DFT results

Q: What does r2SCAN give for SrAuAs [P63/mmc]?
A: The C44 is 28.35 GPa, the isotropic Poisson ratio (VRH) is 0.258, the longitudinal wave speed cL in a polycrystal is 3.748 km/s, the transverse elastic wave velocity in the polycrystal is 2.142 km/s and the Debye temperature from elastic constants is 242.9 K.

Q: What does r2SCAN give for SrIrZn [Imma]?
A: The Drude plasma frequency is 3.32 eV, the vF,rms is 3.89 ×10⁵ m/s, the ρ·λ is 19.3 ×10⁻¹⁶ Ω m², the lowest free-carrier plasma energy is 3.22 eV, the ωp,max is 3.51 eV and the product of bulk resistivity and mean free path (ρ0λ) along the optimal axis is 18.0 ×10⁻¹⁶ Ω m².

Task: estimate the r2SCAN+U result for Li2NiMn2AlO8 [P21].
Answer: crystallographic density Dx 4.25 g/cm3 and formation energy with respect to competing phases 6 meV atom⁻¹

Q: What does HSE06 give for interstitial Cu in B [Pnnm]?
A: The charge-state transition level (1+/0) referenced to the VBM is 2.17 eV and the charge-state transition level (1+/0) under the CBM is 0.04 eV.

Task: estimate the r2SCAN result for nickel-site silver (AgNi) in L10 NiCu (sublattice concentration 1/16).
Answer: lattice parameter a 2.492 angstrom, c 3.580 angstrom, average distance from the dopant site to its 12 nearest neighbors 2.575 angstrom and relative variation of the volume per atom 2.015 %

Q: What does r2SCAN+rVV10 give for C6H6CuIN2O [P21/c]?
A: The electron effective mass along b is 19 m₀ and the electron m* at 13° relative to the a axis is 45 m₀.

Experiment gives LaGaO3 (Pnma) a band gap of 4.4 eV.
Q: What does HSE06 give for orthorhombic LaGaO3 [Pnma]?
A: The calculated direct gap Eg^dir is 5.56 eV.

Task: estimate the r2SCAN+rVV10 result for a-Ge–Te–Se (7 at.% Ge, 55 at.% Te and 38 at.% Se) (remark: a learned potential made the glass).
Answer: dens. 5.183 g/cm3, Young's modulus 17.101 GPa, CN_avg 2.310, average bond length 2.630 angstrom and formation energy E_f 0.052 eV per atom